Compound  Symmetry  Method  Remark  Result  expt.
Pb2CaMoO6 (lead calcium molybdenum oxide)  No. 12  r2SCAN  -  wavenumber of the lowest-lying optical phonon at the Brillouin zone centre (negative if imaginary) -35.64 1/cm  -
CaNbBi2O8 (calcium niobium bismuth oxide)  No. 65  HSE06  -  computed band-gap energy 0.00 eV  -
FeCo2Si  Fm-3m  HISS  -  total magnetic moment per atom 1.50 μ_B/atom  saturation moment per atom = 1.5 μB (L2_1, ordered bulk samples)
AmCl3 (americium chloride)  No. 176  MS0  -  V/N 25.1 Å^3/atom  volume = 24.86 Å³/atom (diffraction)
YAuO2 (yttrium gold oxide)  No. 166  LDA (VWN)  -  computed band-gap energy 2.51 eV  -
CaAs2 (calcium arsenide)  No. 11  MACE-MPA-0 (machine-learned potential)  -  V/N 22.9 Å^3/atom  -
Sn3AsTeS  P21/m  r²SCAN+rVV10  -  maximum ρλ over the transport axes 586 ×10⁻¹⁶ Ω m²  -
1L-In2Se3-tet/1L-TeO2  -  r²SCAN+rVV10 with HSE06 band edges  this method failed a lab check: barrier for holes  ΔE_v (TeO2 relative to In2Se3-tet) -1.123 eV  -